Simulation summary

formula & space group & case & method & remark & top optical phonon [cm-1] & measured \\
\hline
SnGeSi4 & Imm2 & - & r²SCAN & without LO-TO splitting & 465 & - \\
LiCaVF$_6$ & P312 & - & r2SCAN+U & without LO-TO splitting & 543 & - \\
LiU3O8 & Amm2 & - & r2SCAN+U & without LO-TO splitting & 717 & - \\
Sr$_2$Fe$_2$OS$_2$Cl$_2$ & I4/mmm & +2% uniaxial strain parallel to [001] & PBEsol & without LO-TO splitting & 363 & - \\
Ag$_2$GeO$_3$ & Cc & - & r²SCAN & without LO-TO splitting & 822 & - \\
RbDyS$_2$ & R-3m & - & r2SCAN+rVV10 & without LO-TO splitting & 280 & - \\
MgNb$_2$O$_6$ & P2$_1$/c & - & r²SCAN & without LO-TO splitting & 865 & MgNb2O6 (Pbcn): highest zone-centre phonon 906.8 cm⁻¹ (powder, doped, Raman) \\
NbNiIn & F-43m & - & r²SCAN & without LO-TO splitting & 244 & - \\
Cs$_3$CdCl$_5$ & I4/mcm & - & r2SCAN+rVV10 & without LO-TO splitting & 277 & - \\
Nb$_4$Ru$_2$Mo$_3$ & P-3m1 & - & PBEsol & without LO-TO splitting & 232 & - \\
Co7Cu & Imm2 & - & MACE-MPA-0 (machine-learned potential) & without LO-TO splitting & 266 & - \\
BiMnO3 & C2/c & - & r2SCAN+U & without LO-TO splitting & 588 & highest zone-centre phonon 628 cm⁻¹ (monoclinic distorted perovskite, single crystal, 10 K, infrared reflectivity) \\
BiCu$_2$AlSe$_4$ & I-42m & - & r2SCAN+rVV10 & without LO-TO splitting & 361 & - \\
NpO$_2$F$_2$ & R-3m & - & r2SCAN+rVV10 & without LO-TO splitting & 994 & - \\
Dy$_2$Cu(SO$_4$)$_2$(TeO$_3$)$_2$ & P-1 & - & r²SCAN & without LO-TO splitting & 1188 & - \\
YWO$_4$ & Cmmm & - & r2SCAN+U & without LO-TO splitting & 828 & - \\
Ag2As2O7 & Fd-3m & - & r²SCAN & without LO-TO splitting & 777 & - \\
Cd2HgZnS4 & R3m & +3% uniaxial strain along [1-100] & PBEsol & without LO-TO splitting & 318 & - \\
LiCuHgSiS$_4$ & I-4 & - & LDA & without LO-TO splitting & 531 & - \\
CuAgSe$_4$O$_{10}$ & P-1 & - & r2SCAN+D3(BJ) & without LO-TO splitting & 843 & - \\
Cd2MnS3 & P63mc & +2% biaxial strain in the (11-20) plane & r²SCAN & not the ground state; without LO-TO splitting & 317 & - \\
BaSiN$_2$ & Cmce & - & r²SCAN & without LO-TO splitting & 1077 & - \\
FrLuTe$_2$ & P6$_3$/mmc & - & HISS & without LO-TO splitting & 159 & - \\
CuPt$_4$ & I4/m & - & HSE06 & without LO-TO splitting & 187 & - \\
Ag$_2$InAlO$_4$ & P-3m1 & - & MACE-MPA-0+D3(BJ) (machine-learned potential) & without LO-TO splitting & 638 & - \\
La$_2$AlVO$_6$ & P2$_1$/c & - & r2SCAN+U & without LO-TO splitting & 750 & - \\
YIrZn & Cmcm & - & PBEsol & without LO-TO splitting & 212 & - \\
BaCuAs2 & Cmcm & - & HSE06 & without LO-TO splitting & 193 & - \\
RbCd$_4$P$_2$As & R-3m & (0001) in-plane biaxial strain of +1.5% & BEEF-vdW & without LO-TO splitting & 255 & - \\
Rb2CuCl4 & Cmce & - & r2SCAN+rVV10 & without LO-TO splitting & 302 & - \\
GaP & I4/m & under 1 GPa & PBEsol & without LO-TO splitting & 400 & GaP (zinc blende, F-43m) at ambient pressure: highest zone-centre phonon 367.3 cm⁻¹ (300 K, Raman scattering) \\
Sr$_3$AsP & Pmmn & - & SevenNet-0 (machine-learned potential) & without LO-TO splitting & 206 & - \\